crystal & symmetry & system & functional & remark & result & experiment \\
\hline
orthorhombic lead titanium oxide & Amm2 & - & LDA & - & conduction-band effective mass 0.84 m₀ & - \\
Ag3OsI2Br6 & C2/m & 189Os Mössbauer spectrum & r²SCAN+rVV10 & - & osmium isomer shift δ_IS (rel. to Ir-189 source) 0.91 mm/s & - \\
RuCo3Al4 & P4/mmm & - & GGA-PBEsol & - & E_f -0.62 eV per atom & - \\
monoclinic TlSrMnBr5 & C2/c & - & r²SCAN+U+rVV10 & - & electron effective mass along a direction 8° from [101] 1.1 m₀; electron effective mass along a direction 14° from [10−1] 1.5 m₀; effective electron mass in the b direction 4.5 m₀ & - \\
UZr2Se6 & P-31m & - & r²SCAN+rVV10 & - & number of 6d electrons per uranium atom in filled states 2.5; number of 5f electrons per uranium atom in filled states 2.9; barycentre of the filled part of the U 5f band referenced to the valence band edge E_v -1.04 eV; number of 4d electrons per zirconium atom in filled states 2.6; number of 4p electrons per selenium atom in filled states 4.4; barycentre of the filled part of the Se 4p band referenced to the valence band edge E_v -2.89 eV & - \\
orthorhombic Bi2CoRuO8 & Cmmm & - & r²SCAN+U & - & √⟨u_a²⟩ of Bi at 298 K 0.072 Å; b-axis RMS displacement of Bi at 298 K 0.063 Å; root mean square atomic displacement (Bi, ∥ c, 298 K) 0.052 Å; √⟨u_a²⟩ of Co at 298 K 0.062 Å; b-axis RMS displacement of Co at 298 K 0.087 Å; root mean square atomic displacement (Co, ∥ c, 298 K) 0.065 Å & - \\
Rb2NiSb2 & Cmcm & - & r²SCAN+rVV10 & - & E_f -0.42 eV per atom & - \\
triclinic NaAgTa2N4 & P1 & - & PET-OMAD-S (machine-learned potential) & - & G_VRH 32.40 GPa; Young's modulus (Voigt–Reuss–Hill average) 87.41 GPa; Γ-point frequency of the computational cell's topmost phonon branch 943.5 1/cm; energy difference ΔE with respect to the I-4 ordered configuration 0.218 meV per atom; Poisson's ratio (Voigt–Reuss–Hill average) 0.349; longitudinal wave speed c_L in a polycrystal 4.259 km/s & - \\
monolayer WSe2 on VSe2 & - & - & r²SCAN+rVV10 & - & unrelaxed work of adhesion 0.354 J m-2; sheet-to-surface distance 3.25 Å; work function Φ of the contact 5.22 eV; VL shift on addition of the two-dimensional layer -0.241 eV & - \\
monoclinic Na3Np2PuS6 & C2/m & - & r²SCAN & - & atomic volume 24.0 Å3/atom & - \\
orthorhombic TaFeRhPt & Pmmm & - & r²SCAN & - & total magnetic moment per atom 0.48 μ_B/atom & - \\
monoclinic Rb3BAs2 & C2/c & - & HSE & - & computed electronic band gap 2.12 eV & - \\
monoclinic ordered LiBa0.5Ca0.5Sb0.25As0.75 & Cm & - & GGA-PBEsol & doubtful: it relaxed to a cell whose proportions differ from the given one's by over 8% & computed electronic band gap 0.44 eV & - \\
orthorhombic Ag2GeS3 & Cmc21 & uniaxial strain ∥ [010]: -2.4% & HSE & - & computed electronic band gap 1.76 eV & unstrained Ag2GeS3 (Cmc21): band gap = 1.98 eV (optical absorption edge) \\
monoclinic ordered InP0.6Sb0.4 & C2 & (100) face, 19.4 Å thick layer & GGA-PBEsol & - & γ_surf 0.71 J m-2 & - \\
orthorhombic Bi3InO7 & C2221 & valence-band holes & HSE06+SOC & - & Seebeck coefficient at 900 K and a carrier concentration of 1e+18 cm⁻³ -38 μV/K; Seebeck coefficient at 900 K and a carrier concentration of 1e+19 cm⁻³ -25 μV/K; Seebeck coefficient at 900 K and a carrier concentration of 1e+20 cm⁻³ 99 μV/K; Seebeck coefficient at 900 K and a carrier concentration of 1e+21 cm⁻³ 198 μV/K & - \\
monoclinic La2Co2P2N & C2/m & - & r²SCAN & - & crystallographic density D_x 6.62 g/cm^3 & - \\
rhombohedral Gd3YO6 & R-3 & - & HSE & - & computed electronic band gap 5.52 eV & - \\
tetragonal BaRuPF & P4/nmm & - & GGA-PBEsol & - & lowest q = 0 optical phonon frequency ν_opt (minus sign if imaginary) 68.57 1/cm & - \\
tetragonal Y2Ir5GaB2 & P4/mbm & - & r²SCAN & - & L* 76; a* 0.00; colour coordinate b* 0.00; C* 0.00 & - \\
tetragonal InS4 & I-4 & - & HSE & - & atomic volume 39.2 Å3/atom & - \\
orthorhombic BiClF2 & Cmcm & - & r²SCAN shifted to the HSE06 gap+SOC & - & n (E ∥ a, λ = 589 nm) 2.20; index of refraction for b-polarized light (589 nm) 2.53; index of refraction for c-polarized light (589 nm) 1.97 & - \\
hexagonal RbCd(CO3)F & P-6c2 & valence-band holes & HSE06+SOC & The holes are so heavy that they may hop rather than move in bands, which the calculation assumes & Seebeck coefficient at 900 K and a carrier concentration of 1e+18 cm⁻³ 888 μV/K; Seebeck coefficient at 900 K and a carrier concentration of 1e+19 cm⁻³ 689 μV/K; Seebeck coefficient at 900 K and a carrier concentration of 1e+20 cm⁻³ 490 μV/K; Seebeck coefficient at 900 K and a carrier concentration of 1e+21 cm⁻³ 290 μV/K & - \\
tetragonal Tl3Ge2Br7 & I4/mmm & - & r²SCAN+rVV10 & - & hole effective mass in the ab plane 0.089 m₀; c-axis hole mass m_h,c 37 m₀ & - \\
cubic ordered InAs0.25P0.75 & P-43m & neutral As vacancy defect, As-rich limit & r²SCAN+rVV10 & - & formation energy before geometry optimization 3.27 eV & - \\
I-copper tungsten sulfide & - & Cu vacancy defect & r²SCAN+rVV10 with HSE06 band edges & - & number of singly occupied orbitals in the 0 charge state 1; number of singly occupied orbitals in the -1 charge state 0.00 & - \\
Ta2PtTe7 & C2/m & - & r²SCAN+rVV10 & - & E_f -0.39 eV per atom & - \\
monoclinic NH4BAsO4F & Cc & - & r²SCAN+rVV10 & - & pressure derivative of the band gap 60.7 meV/GPa; computed dE_g/d ln V -2.38 eV; computed dE_g^dir/d ln V -2.38 eV; modulus of hydrostatic compression 39.2 GPa & - \\
orthorhombic Ni3InN & Cmcm & - & r²SCAN & - & total magnetic moment per atom 0.00 μ_B/atom & - \\
monoclinic La4Ni5Cu2 & P2/m & - & r²SCAN & - & worst-axis resistivity scaling figure of merit ρ_0 × λ 29.9 ×10⁻¹⁶ Ω m² & - \\
tetragonal FeRh4Zn2Sn & P4/mmm & - & r²SCAN & - & ε_2 at 0.5 eV excluding the intraband (Drude) term 31; ε_2 at 0.75 eV excluding the intraband (Drude) term 25; ε_2 at 1 eV excluding the intraband (Drude) term 25; ε_2 at 1.25 eV excluding the intraband (Drude) term 24; ε_2 at 1.5 eV excluding the intraband (Drude) term 23; ε_2 at 2 eV excluding the intraband (Drude) term 24 & - \\
triclinic C11H9Br3Cu2N2O2 & P-1 & - & r²SCAN+rVV10 shifted to the HSE06 gap & - & long-wavelength refractive index 1.82; high-frequency dielectric constant ε_∞ 3.32; refractive index at 589 nm 1.87; double refraction at long wavelengths 0.234; birefringence at 589 nm 0.262; Abbe number V_d 22 & - \\